Calculations on Ti3O4F2 (space group P4/mmm) with DFT-PBEsol yield an atomic volume of 10.4 Å³/atom.

Calculations on KNa₂CuO₂ (potassium sodium copper oxide) (space group I4mm, No. 107) (pressurized to 8 GPa) with DFT-PBEsol (remark: without LO-TO splitting) yield a highest phonon wavenumber at q = 0 (without LO–TO splitting) of 686 cm-1.

With r²SCAN+U, we obtain for Cr3(BO3)2 (space group C2/m) a theoretical minimum direct band gap of 2.77 eV.

With DFT-r2SCAN, we obtain for BaAlBO₄ (space group P6₃, No. 173) a density of 4.46 g/cm³, a decomposition energy (negative if stable) of 29 meV atom⁻¹ and an E_coh of 6.40 eV atom⁻¹.

Calculations on AlBAs2 (space group R3m) (-2.25% biaxial strain in the (0001) plane) with DFT-r2SCAN yield a theoretical smallest valence-to-conduction band gap at the same k-point of 0.994 eV.

With r²SCAN+rVV10, we obtain for Ba2HfZrTe6 (space group Pmc21) a total magnetic moment per atom of 0.00 μ_B/atom.

Calculations on CuGa intermetallic (space group P2₁3, No. 198) with DFT-r2SCAN yield an avg. imaginary dielectric constant from band-to-band transitions (800–2500 nm) of 101.5, an average C_abs/V of a small sphere in water (λ = 700–1350 nm) of 1.8 μm² per μm³ and an average C_abs/V of a small sphere in water (λ = 400–700 nm) of 7.6 μm² per μm³.

With DFT-r2SCAN, we obtain for NaLi4CuN2 (space group Immm) a density of 2.55 g/cm³ and an E_coh of 2.93 eV atom⁻¹.

Calculations on PaN₂ (protactinium nitride) (space group C2/c, No. 15) with DFT-r2SCAN yield a total magnetic moment per atom of 0.27 μ_B/atom.

With DFT-r2SCAN, we obtain for MnNiAl₂ intermetallic (space group I4/mmm, No. 139) a largest atom-resolved magnetic moment of 3.02 μ_B, a magnetization of 0.00 T, a Fermi-level spin polarization magnitude of 0.0 % and an energetic preference for ferromagnetism over the lowest-lying alternative ordering of -125 meV per magnetic atom. In the lab, Ni0.5Mn0.5Al (alloy, Pm-3m) shows a saturation moment per atom of 0.385 μB (4 K, vibrating sample magnetometry).

Calculations on K₃TaS₄ (potassium tantalum sulfide) (space group Pnma, No. 62) with r²SCAN+rVV10 yield a total magnetic moment per atom of 0.00 μ_B/atom.

With r²SCAN+rVV10, we obtain for Dy₃B₈S₁₁Cl₃ (space group P2₁/m, No. 11) (remark: 4f levels left out) a theoretical energy band gap of 2.36 eV.

With DFT-r2SCAN, we obtain for LuSbO₄ (space group I4₁md, No. 109) a bulk modulus B0 of 176 GPa.

With DFT-HSE06, we obtain for cubic antiperovskite Ca₃BiN a theoretical energy band gap of 1.03 eV.

With DFT-PBE, we obtain for rock-salt YAs a density of 5.51 g/cm³, an E_coh of 5.15 eV atom⁻¹ and a density of states at the Fermi energy of 0.11 per eV per atom. When it is measured, the density is 5.59 g/cm³ (298 K) and the cohesive energy is 1043 kJ/mol (heats of formation).

With HSE06, on r²SCAN+rVV10's cells, we obtain for Rb₂AgIrCl₆ (rubidium silver iridium chloride) (space group Fm3̄m, No. 225) a rate of change of the HSE06 band gap with pressure of 12.2 meV per GPa.